First-principles data

cubic YbAs (space group Fm-3m) was studied in DFT-r2SCAN, where its average volume per atom equals 24.1 Å³ per atom. Measurements on it find a volume of 23.12 Å³/atom (diffraction).